First-principles data

Q: What does HSE06 hybrid DFT give for K2Sc2Sb2S (I4/mmm)?
A: The calculated band gap with spin-orbit coupling is 0.00 eV.

Task: estimate the r2SCAN meta-GGA result for Ba$_2$IrAgZn$_6$ (No. 225).
Answer: calculated band gap with spin-orbit coupling 0.00 eV

Task: estimate the HSE06 hybrid DFT result for SnTaS2 (P63/mmc).
Answer: calculated band gap with spin-orbit coupling 0.00 eV
In the lab, it shows a band gap of 0 eV (a metal, no gap).

Q: What does r2SCAN meta-GGA give for TaCo4Cu (F-43m)?
A: The calculated band gap with spin-orbit coupling is 0.00 eV.

Q: What does r2SCAN meta-GGA give for HfTiPdAu (P4mm)?
A: The calculated band gap with spin-orbit coupling is 0.00 eV.

Task: estimate the HSE06 hybrid DFT result for Co$_2$AsTe$_2$ (No. 194).
Answer: calculated band gap with spin-orbit coupling 0.00 eV

Task: estimate the HSE06 hybrid DFT result for ZrIrP (No. 11).
Answer: calculated band gap with spin-orbit coupling 0.00 eV

Task: estimate the derived from HSE06 and from r2SCAN's bands fitted to HSE06's (with spin-orbit coupling) result for zinc-blende beryllium telluride.
Answer: calculated band gap with spin-orbit coupling 2.39 eV
In experiments on it, the band gap is 2.8 eV.